According to HSE06 hybrid DFT, indium orthotantalate (Cmcm) (-1.6% biaxial strain in the (001) plane) has a volume of 14.7 Å³/atom. Experiment gives unstrained InTaO4 (P2/c) a volume of 11.98 Å³/atom (diffraction).
At the r2SCAN meta-GGA level, tin antimonide (P6₃/mmc) shows a volume of 29.3 Å³/atom. In experiments on SnSb (Fm-3m), the volume is 28.79 Å³/atom (diffraction).